First-principles data

When NaNCO (R3m) (-0.75% biaxial strain parallel to (0001)) is calculated with mBJ, the hole mass (harmonic mean over directions) is 3.081 m_e.
In the lab, unstrained GaP (F-43m) shows a hole mass of 0.67 m_e (300 K). When GaP (+0.5% biaxial strain parallel to (001)) is calculated with LDA, the hole mass (harmonic mean over directions) is 0.193 m_e, the energy relative to the unstrained cell is 0.450 meV/atom and the mean in-plane stress, positive in tension is 0.719 GPa.
We ran PBEsol on rhombohedral BiAlO3 (under biaxial strain of -3% in the (0001) plane, other dimensions fixed) and found that its hole mass (harmonic mean over directions) is 1.639 m_e and its mean in-plane stress, positive in tension is -14.84 GPa.
We ran PBEsol on HfPtSi (F-43m) and found that its hole mass (harmonic mean over directions) is 0.435 m_e, its shear modulus (Hill average) is 70.70 GPa, its Young's modulus (Hill average) is 186.9 GPa, its elastic constant C11 is 245.2 GPa and its elastic constant C12 is 139.0 GPa.
We ran LDA on BN (P-6m2) (-3% biaxial strain parallel to (0001)) (remark: doubtful) and found that its hole mass (harmonic mean over directions) is 0.842 m_e.
We ran rev-vdW-DF2 on Mg2CdSnO4 (Pm) and found that its hole mass (harmonic mean over directions) is 0.554 m_e, its shear modulus (Hill average) is 38.39 GPa, its Young's modulus (Hill average) is 102.0 GPa, its Poisson's ratio (Hill average) is 0.329 and its longitudinal speed of sound in a polycrystal is 5.227 km/s.
Experiment gives unstrained MnO (R-3m) an ordered moment of 4.61 μB (for Mn, 2 K, neutron powder diffraction). We ran r²SCAN on MnO (R-3m) (under biaxial strain of -1.5% in the (0001) plane, other dimensions fixed) and found that its hole mass (harmonic mean over directions) is 0.817 m_e and its largest spin moment on one atom is 4.408 μB.
When GaAl2P2As (P3m1) is calculated with PBEsol+D3(BJ), the hole mass (harmonic mean over directions) is 0.275 m_e.
When GeSi2O6 (C222) (+0.5% uniaxial deformation along [010]) is calculated with PBE (remark: doubtful), the hole mass (harmonic mean over directions) is 2.834 m_e.
When unstrained BP (F-43m) is measured, the shear modulus is 136 GPa and the Young's modulus is 324 GPa. We ran PBEsol on wurtzite BP (P63mc) (+1.6% biaxial strain parallel to (11-20)) and found that its hole mass (harmonic mean over directions) is 0.361 m_e, its shear modulus (Hill average) is 157.5 GPa, its Young's modulus (Hill average) is 351.1 GPa, its energy relative to the unstrained cell is 8.098 meV/atom and its mean in-plane stress, positive in tension is 6.886 GPa.
When Ge2SbScTe5 (P3m1) (+2% uniaxial strain along [1-100], other dimensions held) is calculated with GLLB-SC, the hole mass (harmonic mean over directions) is 0.161 m_e.
When CaAlSiH (P3m1) (-1% biaxial strain parallel to (0001)) is calculated with GLLB-SC, the hole mass (harmonic mean over directions) is 0.394 m_e.
We ran vdW-DF-cx on cristobalite-type BAsO4 (I-4) (remark: doubtful) and found that its hole mass (harmonic mean over directions) is 3.930 m_e.
When SnSi3C4 (P-43m) (-0.5% biaxial strain in the (111) plane) is calculated with mBJ+SOC, the hole mass (harmonic mean over directions) is 0.683 m_e.
We ran PBE+D3(BJ) on a nanosheet of Sb6STe8 (C2/m) (2 ML) (remark: doubtful) and found that its hole mass (harmonic mean over directions) is 0.218 m_e.
When a nanosheet of WMoS4 (uniaxial Δa/a0 = +1.5%, with a the shortest lattice vector) is calculated with PBE, the hole mass (harmonic mean over directions) is 2.565 m_e, the energy relative to the unstrained cell is 2.446 meV/atom and the uniaxial stress, positive in tension is 1.850 N/m.
When Sr2HfTiO6 (Pmm2) (-1.5% biaxial strain in the (001) plane) is calculated with PBEsol (remark: doubtful), the hole mass (harmonic mean over directions) is 1.320 m_e.
We ran PBEsol on KNbO2 (P63/mmc) and found that its hole mass (harmonic mean over directions) is 0.522 m_e, its shear modulus (Hill average) is 97.09 GPa, its Young's modulus (Hill average) is 240.4 GPa, its elastic constant C11 is 322.0 GPa and its elastic constant C12 is 106.6 GPa.
We ran LDA on Mg3S2Se (P31m) and found that its hole mass (harmonic mean over directions) is 0.597 m_e.
We ran r²SCAN on MgZnO2 (P-4m2) (+1.6% biaxial strain in the (100) plane, other dimensions held) and found that its hole mass (harmonic mean over directions) is 0.904 m_e, its energy relative to the unstrained cell is 5.545 meV/atom and its mean in-plane stress, positive in tension is 4.778 GPa.
We ran PBEsol on β-NaN3 (7.5 GPa) and found that its hole mass (harmonic mean over directions) is 1.801 m_e.
We ran GLLB-SC on CdHgZnTe3 (Imm2) (-1.5% biaxial strain parallel to (001)) and found that its hole mass (harmonic mean over directions) is 0.108 m_e.
We ran optB86b-vdW on MgAl2SnO6 (R32) (at 4 GPa) and found that its hole mass (harmonic mean over directions) is 0.699 m_e.
As measured, unstrained CdTe (F-43m) has a hole mass of 0.72 mₑ (of the heavy hole). When CdTe (+1.5% biaxial strain parallel to (001)) is calculated with LDA, the hole mass (harmonic mean over directions) is 0.112 m_e, the energy relative to the unstrained cell is 1.493 meV/atom and the mean in-plane stress, positive in tension is 0.623 GPa.
When Li2O (Fm-3m) (at 10 GPa) is calculated with PBE, the hole mass (harmonic mean over directions) is 1.325 m_e.
When rhombohedral BaTiO3 (R3m) (-3% uniaxial strain along [0001]) is calculated with PBE, the hole mass (harmonic mean over directions) is 1.210 m_e, the energy relative to the unstrained cell is 8.363 meV/atom and the uniaxial stress, positive in tension is -7.043 GPa.
We ran SCAN on antifluorite K2Te (remark: doubtful) and found that its hole mass (harmonic mean over directions) is 8.623 m_e.
We ran WC+SOC on rock-salt CaSe (Fm-3m) and found that its hole mass (harmonic mean over directions) is 0.365 m_e.
We ran r²SCAN on In3GaS6 (R3) (+1.5% biaxial strain parallel to (0001)) and found that its hole mass (harmonic mean over directions) is 0.731 m_e, its energy relative to the unstrained cell is 5.214 meV/atom and its mean in-plane stress, positive in tension is 2.527 GPa.
When NaPCO (R3m) is calculated with PBEsol, the hole mass (harmonic mean over directions) is 1.270 m_e.
When cristobalite-type BPO4 (I-4) (+1% biaxial strain in the (001) plane) is calculated with r²SCAN (remark: doubtful), the hole mass (harmonic mean over directions) is 3.649 m_e.
When magnesite (MgCO3) (R-3c) is calculated with PBE, the hole mass (harmonic mean over directions) is 3.334 m_e.